{"compound": "Sr3In3Sn8", "space_group": "Immm", "method": "r²SCAN", "strontium 4d density of states at the Fermi energy per eV per strontium atom": 0.34, "indium 5s density of states at the Fermi energy per eV per indium atom": 0.15, "indium 5p density of states at the Fermi energy per eV per indium atom": 0.25, "tin 5s density of states at the Fermi energy per eV per tin atom": 0.092, "tin 5p density of states at the Fermi energy per eV per tin atom": 0.39}
{"compound": "Ba2NpO2N2", "space_group": "I4/mmm", "method": "r²SCAN", "E above hull [meV atom⁻¹]": 0.0, "energy of cohesion [eV/atom]": 5.63, "ρ [g/cm³]": 7.64, "spin-orbit-corrected formation energy per atom [eV/atom]": -2.279}
{"compound": "MnInAlSe4 (001)", "space_group": "I-4", "system": "terminated by a half layer of Al over 2 Se, from the bulk band edges", "method": "HSE06", "surface electron affinity χ [eV]": 4.90}
{"compound": "MgCdSnGeP4", "space_group": "I-4", "system": "bands: hse06, direction: fastest, kelvin: 300, field: 100, length: 50", "method": "ensemble Monte Carlo (on r²SCAN's valleys corrected by HSE06)", "peak drift velocity v_p of electrons [10⁷ cm/s]": 1.48, "field E at which electron v_d reaches 90% of v_max [kV/cm]": 10, "electric field at peak electron drift velocity [kV/cm]": 15, "drop in electron drift velocity from its peak to its value at twice the peak field [%]": 26, "drift velocity of electrons in an electric field of 100 kV/cm [10⁷ cm/s]": 0.63, "average electron energy at 100 kV/cm [eV]": 0.328}
{"compound": "Pd4Au3Bi", "space_group": "I4/mmm", "method": "r²SCAN", "Bi NQCC (absolute value) [MHz]": 122, "highest ν_NQR(Bi) [MHz]": 20.4}
{"compound": "Fe3Al", "space_group": "Fm-3m", "system": "compare: structure", "method": "RPBE", "volume V from the Hammer–Hansen–Nørskov functional (RPBE) [Å³ per atom]": 12.21, "RPBE formation energy [eV/atom]": -0.179, "maximum local magnetic moment (RPBE) [μ_B]": 2.45, "experiment": "formation enthalpy -78 kJ/mol (assessed experimental data)"}
{"compound": "BaNbV2O8", "space_group": "P-3m1", "method": "r²SCAN+U", "spectral width of the hyperbolic regime [eV]": 0.17, "mean ε2 over 800–2500 nm (interband only, no Drude term)": 3.5}
{"compound": "RbPbGaF6", "space_group": "P312", "method": "r²SCAN", "E_form [eV/atom]": -2.81}
{"compound": "Li5La5Si4N12", "space_group": "P-4b2", "system": "zirconium-for-lanthanum substitution (Zr_La), 2d position, fractional coordinates 0, 0.5, 0.5", "method": "r²SCAN with HSE06 band edges", "remark": "further charges may be stable", "(+1/0) level relative to the valence band maximum [eV]": 3.20, "(+1/0) level's depth below the conduction band minimum [eV]": 0.33}
{"compound": "ScGa5Al", "space_group": "P4/mmm", "method": "r²SCAN", "400–700 nm absorption cross section per volume of a sphere in water in the small-particle limit [μm²/μm³]": 12, "700–1350 nm absorption cross section per volume of a sphere in water in the small-particle limit [μm²/μm³]": 2.2}
{"compound": "RbNaMg2P2", "space_group": "P4mm", "method": "LDA+SOC", "E_form [eV/atom]": -0.64}
{"compound": "Nb16V15SbO80", "space_group": "Cm", "method": "HSE06", "theoretical electronic band gap [eV]": 3.33}
{"compound": "C8H8Br2O", "space_group": "P21", "method": "r²SCAN+rVV10", "electron DOS mass m_de [m_0]": 10, "N_C (300 K) [cm⁻³]": 8.1e+20, "CB1–CB2 separation [eV]": 0.00, "m_h* [m_0]": 3.5, "hole DOS effective mass [m_0]": 7.8, "valence band effective density of states N_v at room temperature [cm⁻³]": 5.4e+20}
{"compound": "Y5Mg4Hf", "space_group": "P4/mmm", "method": "r²SCAN", "Bader volume averaged over Y sites [Å3]": 23.0, "Bader volume averaged over Mg sites [Å3]": 30.3, "Bader volume averaged over Hf sites [Å3]": 39.8}
{"compound": "Cu4ZrSe4", "space_group": "I-42m", "method": "r²SCAN", "remark": "signs depend on the cell's orientation", "piezoelectric modulus e14 [C/m2]": -0.01, "piezoelectric modulus e36 [C/m2]": -0.10}
{"compound": "gamma-germanium telluride", "space_group": "Pnma", "method": "r²SCAN+rVV10", "average volume per atom [Å³ per atom]": 26.7, "experiment": "GeTe (Fm-3m): volume 26.81 Å³/atom (diffraction)"}
{"compound": "BiRhSe (211)", "space_group": "P213", "method": "r²SCAN", "remark": "may be polar", "E_surf [J/m2]": 1.04}
{"compound": "Sr3CoRhO6", "space_group": "C2/c", "method": "r²SCAN+U", "√⟨u²⟩ per Cartesian component for Sr at 0 K [Å]": 0.038, "√⟨u²⟩ per Cartesian component for Co at 0 K [Å]": 0.047, "√⟨u²⟩ per Cartesian component for Rh at 0 K [Å]": 0.030, "√⟨u²⟩ per Cartesian component for O at 0 K [Å]": 0.058}
{"compound": "zinc-blende ZnSe", "space_group": "F-43m", "method": "r²SCAN", "average volume per atom [Å³ per atom]": 22.7, "experiment": "volume 22.55 Å³/atom (diffraction)"}
{"compound": "Fe8O9", "space_group": "P-1", "method": "HSE06", "maximum absolute site-projected moment within Fe spheres [μ_B]": 4.00, "maximum absolute site-projected moment within O spheres [μ_B]": 0.17}
{"compound": "Mg3IrAl3Si2", "space_group": "P-62m", "method": "r²SCAN", "Al NQCC (absolute value) [MHz]": 4.81, "highest ν_NQR(Al) [MHz]": 1.40}
{"compound": "ZrIr3B4", "space_group": "P63/m", "method": "r²SCAN", "plasma energy ħω_p [eV]": 3.08, "root-mean-square Fermi velocity [×10⁵ m/s]": 3.46, "figure of merit ρ_0λ [×10⁻¹⁶ Ω m²]": 19.1, "minimum plasma frequency [eV]": 2.41, "max. plasma freq. [eV]": 4.11, "resistivity scaling figure of merit ρλ for the best axis [×10⁻¹⁶ Ω m²]": 11.5}
{"compound": "Nb3VGa2C2", "space_group": "P3m1", "method": "r²SCAN+D3(BJ)", "remark": "doubtful: it includes the strain energy of another functional's geometry", "E_form [eV/atom]": -0.61}
{"compound": "K2AuP", "space_group": "Cmcm", "system": "conduction electrons", "method": "HSE06 + SOC", "maximum power factor divided by relaxation time at room temperature with a Seebeck coefficient magnitude of at least 100 μV/K [×10¹⁰ W/(m K² s)]": 3.6, "maximum power factor divided by relaxation time at 600 K with a Seebeck coefficient magnitude of at least 100 μV/K [×10¹⁰ W/(m K² s)]": 11, "maximum power factor divided by relaxation time at 900 K with a Seebeck coefficient magnitude of at least 100 μV/K [×10¹⁰ W/(m K² s)]": 27}
{"compound": "IrAsP", "space_group": "P21", "method": "r²SCAN shifted to the HSE06 gap", "theoretical onset–gap separation (E_onset − E_gap) [eV]": 0.72, "E_onset (direct absorption, α = 10/μm) [eV]": 2.08, "linear absorption coefficient (direct transitions, 589 nm) [per μm]": 10, "ideal solar conversion efficiency of a 0.5 micron thick PV cell without phonon-assisted absorption [%]": 13.5}
{"compound": "LuFe4B", "space_group": "P6/mmm", "method": "r²SCAN", "density of states at the Fermi level [per eV per atom]": 0.36}
{"compound": "MgHg2Cd2Se5", "space_group": "I-4m2", "system": "holes", "method": "HSE06 + SOC", "peak thermoelectric power factor per relaxation time at room temperature [×10¹⁰ W/(m K² s)]": 5.7, "peak thermoelectric power factor per relaxation time at 600 K [×10¹⁰ W/(m K² s)]": 16, "peak thermoelectric power factor per relaxation time at 900 K [×10¹⁰ W/(m K² s)]": 27}
{"compound": "Fe4Co", "space_group": "Fmmm", "method": "r²SCAN", "3d-projected electron count per Fe site in the occupied bands": 6.8, "centre of gravity of the occupied Fe 3d states with respect to the Fermi energy [eV]": -2.42, "3d-projected electron count per Co site in the occupied bands": 7.7, "centre of gravity of the occupied Co 3d states with respect to the Fermi energy [eV]": -2.97}
{"compound": "6H-zinc sulfide", "space_group": "P63mc", "system": "vacant zinc site (Va_Zn), on the 2b lattice site, (x, y, z) = (1/3, 2/3, 0.83)", "method": "r²SCAN with HSE06 band edges", "remark": "further charges may be stable", "unpaired electron count at charge +2": 0.00, "unpaired electron count at charge -1": 1, "unpaired electron count at charge -2": 0.00}
{"compound": "La2AsSe", "space_group": "Pmmn", "method": "BEEF-vdW", "average volume per atom [Å³ per atom]": 29.5}
{"compound": "RuIr5", "space_group": "Cmmm", "system": "+2% biaxial strain in the (001) plane", "method": "r²SCAN", "electronic DOS in a window of about ±0.2 eV centered on the Fermi energy [states/eV per atom]": 0.871, "ΔE vs. the undeformed cell [meV atom⁻¹]": 22.19, "avg. in-plane stress (+ = tension) [GPa]": 12.20}
{"compound": "Rh2SbAs", "space_group": "P21/m", "method": "r²SCAN", "unscreened Drude plasma energy [eV]": 3.15, "smallest principal Drude plasma energy ħω_p [eV]": 2.66, "energy of the lowest-lying plasmon [eV]": 19.94, "solar-weighted absorptance of an optically thick sample [%]": 49, "daylight transmission at 10 nm thickness [%]": 24, "spectral width of the hyperbolic regime [eV]": 0.00}